First-principles data

* tetragonal ZnIn2SnSb4 (space group I-42m, #121): r²SCAN+rVV10 volume 33 Å³/atom
* tetragonal BaCaBi (space group P4/nmm, #129): mBEEF volume 40 Å³/atom
* cubic ZrCuF6 (space group Fm-3m, #225): SevenNet-l3i5 (machine-learned potential) volume 17 Å³/atom
* monoclinic Ta2VCo2Cu (space group C2/m, #12): PBEsol volume 13 Å³/atom
* CaFeO2 (space group P4/mmm): PET-OMat-S (machine-learned potential) volume 12 Å³/atom; vs experiment: volume = 12.69 Å³/atom (diffraction)
* monoclinic LiYI4 (space group C2/m, #12): PET-MAD-S 1.6+D3(BJ) (machine-learned potential) volume 36 Å³/atom
* monoclinic Na2LaSbSe4 (space group P2/m, #10): r²SCAN-L volume 27 Å³/atom
* monoclinic Ba2Al2Sb3 (space group C2/m, #12): r²SCAN+rVV10 volume 33 Å³/atom